compound, space group, system, theory, remark, result, observed
rhombohedral CoNiSi₂, "R3, No. 146", -, r2SCAN meta-GGA, -, D_calc 6.70 g/cc; energy relative to competing phases 33 meV per atom; atomisation energy per atom 5.12 eV per atom; density of states at the Fermi energy 0.37 per eV per atom, -
orthorhombic NbIr, "Pmma, No. 51", -, r2SCAN meta-GGA, "metallic, and in good metals electrons carry most of the heat", "Pugh's ratio B/G 2.94; P-wave velocity V_P 5.15 km s⁻¹; S-wave velocity V_S 2.49 km s⁻¹; average speed of sound 2.80 km s⁻¹; Debye temperature 332 K; κ_L,min 0.89 W/(m·K)", -
SrGa2Sb2O7, R32, "(0001) surface, ending in half a plane of Sr over 3 O, from the bulk band edges", HSE06 hybrid DFT, -, surface ionisation energy 5.25 eV, -
rhombohedral RbBrF₆, "R3̄, No. 148", -, r2SCAN meta-GGA, -, shortest Br–F bond length 1.88 angstrom; shortest Rb–F bond length 2.97 angstrom, -
triclinic C₁₄H₁₄F₃NO₂, "P1̄, No. 2", -, r2SCAN+rVV10, -, E_hull 247 meV per atom; atomisation energy per atom 4.89 eV per atom; D_calc 1.57 g/cc, -
"interface of AlAs₁₋ₓPₓ (x = 0.25) with MgS, pseudomorphic on Ge(110)", -, -, HSE06 with spin–orbit coupling, -, valence band offset (AlAs₀.₇₅P₀.₂₅ relative to MgS) 2.255 eV; theoretical bandgap of AlAs₀.₇₅P₀.₂₅ 1.983 eV; theoretical bandgap of MgS 4.534 eV, -
In2Ga4AsP3Sb2, C2, -, PET-OMat-S+D3(BJ) (machine-learned potential), -, V/N 25.1 Å³/atom, -
orthorhombic BaZnO₂, "Pna2₁, No. 33", -, r2SCAN with spin–orbit coupling, -, valence-band spin-splitting energy 19 meV; CB spin splitting 0.00 meV, -
YAl3Ge3, R-3, -, r2SCAN meta-GGA, -, 4d-projected local density of states at the Fermi level per eV per yttrium atom 0.19; 3p-projected local density of states at the Fermi level per eV per aluminum atom 0.041; 4s-projected local density of states at the Fermi level per eV per germanium atom 0.012; 4p-projected local density of states at the Fermi level per eV per germanium atom 0.088, -
trigonal NaTlNpBr₆, "P3̄1c, No. 163", -, r2SCAN+rVV10, -, "effective mass of holes in the a–b plane 2.2 m_0; c-axis hole mass m_h,c 1.8 m_0", -
orthorhombic Tb₃FeB₇, "Cmcm, No. 63", -, r2SCAN meta-GGA, -, electronic density of states at the Fermi level N(E_F) 0.18 per eV per atom, -
rhombohedral Ga₂AlBAs₄, "R3m, No. 160", -, r2SCAN meta-GGA, doubtful, κ_L along the c axis at room temperature 17.38 W/(m·K), -
V11Mo, Immm, -, r2SCAN meta-GGA, -, d(log moment)/d(log volume) 13.9, -
alpha-As₂Te₃, -, -2% biaxial strain in the (001) plane, HSE06+D3, without LO-TO splitting, top zone-centre optical mode 216 cm^-1, "unstrained As2Te3 (alpha, monoclinic, C2/m): highest zone-centre phonon = 200 cm⁻¹ (powder, 300 K, Raman spectroscopy)"
tetragonal VIr, -, "Sn_{Ir}, 1 in 16", BEEF-vdW, -, density of states N(E) averaged over approximately E_F ± 0.4 eV 0.960 states/eV per atom, -
rhombohedral La₂CoNiO₆, "R3̄, No. 148", +3.6% shear strain between [11-20] and [1-100], r2SCAN meta-GGA, -, lowest zone-center optical phonon frequency (negative if imaginary) 63.58 cm^-1, -